DFT results

[HSE] foordite SnNb₂O₆, uniaxial [100] strain of -2.4%: calculated energy band gap = 2.48 eV [experiment: unstrained SnNb2O6 (C2/c): band gap 2.3 eV]
[r²SCAN] Sc₂Co₃Pt (space group #166): K_0 = 151 GPa
[SevenNet-l3i5 (machine-learned potential)] Mn₃Co₄Si (space group #123) (remark: doubtful: it relaxed to a cell whose proportions differ from the given one's by over 8%): lowest optical-branch frequency at the BZ center (negative for an imaginary mode) = 142.8 cm⁻¹
[r²SCAN] Ge(SeO₃)₂ (space group #205): Fröhlich coupling constant α for electrons = 1.44, e⁻ polaron binding energy = 107 meV, electron effective mass including polaronic renormalisation = 0.57 m₀, averaged LO-phonon energy E_LO = 73 meV
[r2SCAN+rVV10] In₇Se₁₀ (space group #155): electron DOS effective mass = 0.21 m₀, CB effective density of states at 300 K = 2.4e+18 cm⁻³, splitting between the lowest and second-lowest conduction bands = 0.80 eV, effective hole mass = 4.3 m₀, hole DOS effective mass = 6.9 m₀, N_v at 300 K = 4.5e+20 cm⁻³
[PET-OMat-S (machine-learned potential)] TiBi₂FeO₆ (space group #148), (0001) plane strained biaxially by +1.5%: volume per atom = 13.3 A^3/atom
[HSE] zincblende BP (space group #216), uniaxial [001] strain of -0.8% (remark: without LO-TO splitting): highest optical phonon frequency at Γ = 847 cm⁻¹ [experiment: unstrained BP (zinc blende, F-43m): highest zone-centre phonon 794 cm⁻¹ (300 K, Raman scattering)]
[r²SCAN] Sr3RuO6 (space group R-3), at 300 K: wavenumber below which modes carry 50% of the heat in a polycrystal with 100 nm grains = 56 cm⁻¹, wavenumber below which modes carry 90% of the heat in a polycrystal with 100 nm grains = 153 cm⁻¹
[r2SCAN+rVV10] NpSe2BrCl (space group P-1): effective mass m_n* for electrons 11° away from [011̄] = 5.5 m₀, effective mass m_n* for electrons 9° away from [11̄1̄] = 8.3 m₀, conduction-band effective mass at 7° from the a axis = 24 m₀
[r²SCAN] Mn2PtZn (space group F-43m): average partial charge on manganese by Bader partitioning = 0.63 e, average partial charge on platinum by Bader partitioning = -1.47 e, average partial charge on zinc by Bader partitioning = 0.20 e
[r²SCAN] La₂AgAu (space group #26): rigidity modulus = 16.8 GPa, modulus of elasticity in tension = 46.3 GPa, Poisson ratio = 0.38, density = 8.61 g/cc, bulk modulus B = 61.7 GPa, A_U = 0.41
[r2SCAN+rVV10 with HSE06 band edges] MoSeS (space group #164), V_{Se}, at the allowed chemical potentials that minimize its formation energy: midgap formation energy = 1.67 eV
[r2SCAN+SOC] MnNi₂Cu (space group #119): spin contribution to the magnetization = 0.07 T
[r2SCAN+SOC] Zr₂Ir₂BiSb (space group #6): spin splitting ΔE_VB = 0.00 meV, spin-orbit-induced spin splitting in the conduction band = 0.00 meV
[r2SCAN+rVV10] C28H34Cl4Cu2N4O2 (space group P1): magnetization M = 0.00 μB per atom
[r2SCAN+SOC] AlRhO3 (space group P63/mmc), electrons: Seebeck coefficient S at T = 600 K and doping concentration 1e+18 cm⁻³ = -781 μV/K, Seebeck coefficient S at T = 600 K and doping concentration 1e+19 cm⁻³ = -583 μV/K, Seebeck coefficient S at T = 600 K and doping concentration 1e+20 cm⁻³ = -385 μV/K, Seebeck coefficient S at T = 600 K and doping concentration 1e+21 cm⁻³ = -196 μV/K
[r²SCAN] CaInAlS₄ (space group #63): K_0 = 56 GPa
[r2SCAN+U] Sr₆ScCr(BO₃)₆ (space group #148), for T = 300 K: third- to second-order force ratio F_3/F_2 in percent at classical thermal displacements = 14, four-phonon percentage of the total scattering rate of heat-carrying phonons = 6, coherence contribution to lattice thermal conductivity in percent = 14
[r2SCAN+rVV10] Y₆NiI₁₀ (space group #2): electron band mass = 0.77 m₀
[r²SCAN] Sc2HfAl9 (space group P4/mmm): plasma frequency = 5.5 eV, rms Fermi velocity = 0.80 ×10⁶ m/s, density of states at the Fermi level for both spins = 0.31 per eV per atom, λ_e-ph = 0.26, λ_tr = 0.28, median phonon energy weighted by α_tr²F(ω)/ω = 30 meV
[r²SCAN] ordered K₀.₆Li₀.₄I (space group #44) (remark: doubtful): hole effective mass m_h* harmonically averaged over directions = 1.592 m₀
[GGA-PBEsol] MgIrZn₂ (space group #139): θ_D from the mean sound velocity = 321.4 K
[r²SCAN] ordered Hf₀.₇₅Ti₀.₂₅Pt (space group #6): total DOS at the Fermi energy calculated with SOC = 0.55 per eV per atom, SOC-corrected cohesive energy = 6.55 eV atom⁻¹
[r2SCAN+U] BaNi2(PO4)2 (space group R-3), (01-15) surface, ending in O over O, from the bulk band edges: surface electron affinity χ = 3.43 eV
[r2SCAN+U] Ag3CrF7 (space group Cm) (remark: may be too low, without LO-TO splitting): phonon cut-off frequency ν_max = 533 cm⁻¹
[r²SCAN] Na₂In₃BrCl₄ (space group #12) (remark: doubtful): electron band mass = 0.40 m₀
[r²SCAN] Pr₂Ta₃O₈Se₂ (space group #58): average partial charge on praseodymium by Bader partitioning = 2.21 e, average partial charge on tantalum by Bader partitioning = 2.70 e, average partial charge on oxygen by Bader partitioning = -1.30 e, average partial charge on selenium by Bader partitioning = -1.06 e
[r²SCAN] ZnIrF₆ (space group #148), (0001) face, 3 F termination above Ir, from the bulk band edges: surface electron affinity χ = 7.98 eV
[r²SCAN] Fe13Ge2 (space group P-1), (012) surface: work function φ = 4.34 eV
[r²SCAN] Fe₂Ni₆Cu (space group #12) (remark: metallic, and in good metals electrons carry most of the heat): Pugh's ratio B/G = 2.29, compressional wave velocity = 6.01 km/s, S-wave velocity V_S = 3.16 km/s, average elastic wave velocity v_m = 3.53 km/s, Debye temperature = 474 K, minimum lattice thermal conductivity = 1.4 W/m-K
[r²SCAN] Mg₃SeS₂ (space group #9), for T = 600 K: third- to second-order force ratio F_3/F_2 in percent at classical thermal displacements = 30, four-phonon percentage of the total scattering rate of heat-carrying phonons = 16
[PET-OMat-S (machine-learned potential)] MnGa₂Al₆ (space group #190) (remark: doubtful: it relaxed to a cell whose proportions differ from the given one's by over 8%): K_0 = 70 GPa